First-principles data

LiNi5CoO8 (Immm, #71) | r²SCAN+U | V/N: 9 Å³ per atom
V5As4 (I4/m, #87) | DFT-r2SCAN | V/N: 15 Å³ per atom
LiSr2AgAs2 (P-6m2, #187) | AM05 | V/N: 24 Å³ per atom
La4NiRh3 (Pmm2) | DFT-r2SCAN | V/N: 23 Å³ per atom
demicheleite-(Br) (BiSBr) (Pnma, #62) | r²SCAN+D3(BJ) | V/N: 27 Å³ per atom; vs measured: volume 26.00 Å³/atom (diffraction)
LaIr (Cmcm) | r²SCAN+rVV10 | V/N: 24 Å³ per atom
Ac4Ni3FeO12 (P-1) | r²SCAN+U | V/N: 12 Å³ per atom
In4PAsSb2 (Aem2, #39), at 0.5 gigapascals | DFT-r2SCAN | V/N: 31 Å³ per atom